DFT results

compound & symmetry & system & theory & cell volume per atom [Å³/atom] & measured \\
\hline
rock-salt SrO & Fm-3m, no. 225 & biaxial ε∥ = +1%, (111) plane & PBEsol+D3(BJ) & 16.6 & unstrained SrO (Fm-3m): volume = 17.18 Å³/atom (diffraction) \\
Cr1 Cs1 F6 Na1 & F-43m, no. 216 & - & r2SCAN+U & 17.0 & - \\
CaIr4Ga4 & P4/mmm & - & DFT-r2SCAN & 16.4 & - \\
PdTa2Se6 & C2/m & - & optB86b-vdW & 22.2 & - \\
H5 Li1 O6 Te1 & P1, no. 1 & - & r2SCAN+rVV10 & 8.7 & - \\
Cd2 Tb1 & P6/mmm, no. 191 & - & DFT-r2SCAN & 24.3 & volume = 23.96 Å³/atom (diffraction) \\
Ba1 O7 U1 W1 & Cmcm, no. 63 & - & r2SCAN+rVV10 & 13.8 & - \\
Al1 C5 W4 & P63/mmc, no. 194 & - & DFT-PBE & 10.3 & - \\
Cu & Fm-3m & - & DFT-PBEsol & 11.4 & volume = 11.79 Å³/atom (293 K, diffraction) \\
CsNbSe3 & Cmc21 & - & r2SCAN+rVV10 & 30.2 & - \\
Gd1 Hg1 Pd2 & Fm-3m, no. 225 & - & DFT-r2SCAN & 19.4 & - \\
Se1 Te1 Zn2 & P-4m2, no. 115 & biaxial ε∥ = -3.6%, (001) plane & r2SCAN+D4 & 24.5 & - \\
Hg2WTe2O8 & P-1 & - & DFT-HSE06 & 20.5 & - \\
Re1 Sb1 W1 & F-43m, no. 216 & - & DFT-r2SCAN & 19.4 & - \\
Al1 I4 Li1 & Pmn21, no. 31 & - & r2SCAN+rVV10 & 36.1 & - \\
ThNiBeC & P4/nmm & - & DFT-r2SCAN & 14.2 & - \\
Cl3 Eu1 Rb1 & Pm-3m, no. 221 & - & r2SCAN+rVV10 & 34.4 & - \\
Ca2 Cs1 H5 & I4/mcm, no. 140 & - & DFT-r2SCAN & 18.1 & - \\
W2Re2Al11 & P-1 & - & DFT-r2SCAN & 15.4 & - \\
Ge1 Mg2 Se4 & I-4, no. 82 & - & HSE06+D3 & 24.7 & - \\
Ce1 Rh1 Ru1 & Imma, no. 74 & - & DFT-r2SCAN & 17.8 & - \\
Os & P63/mmc & - & DFT-PBEsol & 13.9 & volume = 13.98 Å³/atom (diffraction) \\
Be2 Mg1 N2 & P-3m1, no. 164 & under an applied pressure of 1.5 GPa & PET-MAD-S 1.6 (machine-learned potential) & 7.5 & Be2 Mg1 N2 (P-3m1) at ambient pressure: volume = 7.70 Å³/atom (diffraction) \\
O6 Pb2 Sn1 Zr1 & P4/mmm, no. 123 & under an applied pressure of 9 GPa & PET-OMat-S (machine-learned potential) & 13.6 & - \\